[GGA-PBEsol] SrIr2 (Fd-3m): average volume per atom = 18.6 Å3/atom
[a learned potential, on a structure that the potential relaxed and DFT didn't] ZnCuPt₂Li₂ (P6̄m2): MLIP-relaxed volume (no DFT relaxation) = 12.83 Å3/atom, MLIP formation energy (MLIP-relaxed structure, no DFT relaxation) = -0.410 eV per atom, ML-potential decomposition energy (negative if stable, structure relaxed by the potential and not by DFT) = 48 meV/atom
[PET-OMAD-S (machine-learned potential)] MoNb (Pm3̄m): polycrystalline shear modulus in the Voigt-Reuss-Hill approximation = 56.79 GPa, polycrystalline Young's modulus (Hill) = 155.7 GPa, highest Γ-point phonon frequency of the simulation cell = 246.8 1/cm, alloy formation energy referenced to the Im3̄m phases of molybdenum and niobium = -108.6 meV/atom, VRH Poisson's ratio = 0.371, isotropic aggregate VP = 5.365 km s⁻¹
[r²SCAN] Ga2Al2SnO8 (C2/m), Cl substituting for O (site 2 of 4), 4.17% Cl: lattice parameter a = 12.06 angstrom, b lattice parameter = 3.085 angstrom, unit-cell parameter c = 9.497 angstrom, mean dopant–neighbour distance over the 3 closest atoms = 2.424 angstrom, volume change per atom = 4.798 %
[r2SCAN+U fit to orders] FeCa₃O₄ (R3̄m), transition: Curie: θCW (fit to energies of magnetic configurations) = 89 K, magnon band width W_mag (fit to spin configurations) = 17 meV
[HSE06+D3] HgHSO₄ (P1̄): net spin moment = 0.00 μ_B/atom
[r²SCAN] Ru₃CaC (Pm3̄m): D_calc = 8.38 g/cm³, E_coh per atom = 5.56 eV per atom, DOS at the Fermi level = 0.98 per eV per atom
[r²SCAN] AlRb₃P₂ (Ibam): net spin moment = 0.00 μ_B/atom
[DFT-LDA] TiPI (P3m1), sheet, 4 layers: cleaving energy = 0.46 J m-2
[PW91] magnesium germanium nitride (R3̄m), +1.5% biaxial strain in the (0001) plane: strain-induced change in total energy = 6.657 meV/atom, direction-averaged in-plane stress σip (positive for tension) = 7.292 GPa
[r2SCAN+D4] LuCsC₂O₆ (C2/c), +1% uniaxial strain along [100] (remark: doubtful): directional harmonic mean hole mass ⟨1/mh*⟩⁻¹ = 2.961 mₑ
[r²SCAN] CaCoSi3 (Cmmm): net spin moment = 0.00 μ_B/atom
[r2SCAN, from the Fermi surface] Nb2V3Ga (Amm2): average Drude plasma frequency = 2.26 eV
[r²SCAN] OsKBr₅ (Cmmm): D_calc = 3.93 g/cm³, E_coh per atom = 2.84 eV per atom, DOS at the Fermi level = 0.26 per eV per atom
[GGA-PBEsol] PtRh (P4/mmm): average volume per atom = 14.2 Å3/atom
[r2SCAN+rVV10] GaZnTeCl₃ (C2/m): frequency of the lowest Γ-point optical mode = 21 1/cm, maximum zone-center phonon frequency with LO-TO splitting = 409 1/cm
[r²SCAN] Ca3Zr2Ta2N8 (C2): average volume per atom = 13.5 Å3/atom
[DFT-LDA] MnMg₃ (Pm3̄m): average volume per atom = 18.0 Å3/atom
[r2SCAN+U] LiMn2ScO4 (Cmmm): calculated minimum direct energy gap = 3.28 eV
[r2SCAN+rVV10] LiTl2O2F3 (P-3m1): calculated electronic band gap = 0.76 eV
[PET-OMat-S+D3(BJ) (machine-learned potential)] Cu2O (Pn-3m), at 16 GPa: average volume per atom = 11.4 Å3/atom; vs experiment: Cu2O (Pn-3m) at ambient pressure: volume = 12.97 Å³/atom (diffraction)
[DD-r2SCANH] Si3O4F4 (C2): calculated electronic band gap = 12.19 eV
[r2SCAN+U] vanadium(II) bromide (Fd3̄m): calculated electronic band gap = 3.01 eV
[r²SCAN] N-Nb2O5 (C2/m): ion-clamped dielectric constant = 4.88, frequency of the lowest-lying optical mode = -83 1/cm, maximum zone-center phonon frequency with LO-TO splitting = 1017 1/cm, largest principal Born effective charge of Nb = 10.28 e, largest principal refractive index = 2.29
[r²SCAN] CsPH2 (P21): D_calc = 3.07 g/cm³, E_compound − E_competing phases = -50 meV/atom, E_coh per atom = 2.57 eV per atom
[LAK] B2 RuHf (Pm3̄m): average volume per atom = 17.5 Å3/atom; vs experiment: volume = 16.90 Å³/atom (diffraction)
[HSE06+D3] BiBr2F (Pmmn): average volume per atom = 25.5 Å3/atom
[r²SCAN] rubidium tetrahydroborate (F4̄3m): average volume per atom = 16.2 Å3/atom
[VASP (HSE06 on PBE+U geometries)] C point defect in the Al₆Ga₃₀N₃₆ host: defect level above the VBM = 1.084 eV, classical barrier for hole capture = 0.233 eV, log₁₀ Cp = -7.26 cm³/s, deep-level transient spectroscopy (DLTS) peak temperature = 494 K
[r2SCAN+rVV10] PtK₂As₂ (Cmcm): D_calc = 5.15 g/cm³, E_coh per atom = 3.41 eV per atom
[HSE] TlCs₃Cl₄ (Fmm2): calculated electronic band gap = 4.95 eV
[GGA-PBEsol] HgPo (Fm-3m): logarithmically averaged phonon energy ħω_log including SOC = 4.8 meV, London penetration depth λL in the clean limit, including SOC = 44 nm, ξ0 (clean limit, with SOC) = 141 nm, superconducting gap variation over the Fermi surface with SOC = 33 %, λ⟨ω²⟩ with SOC = 44 meV²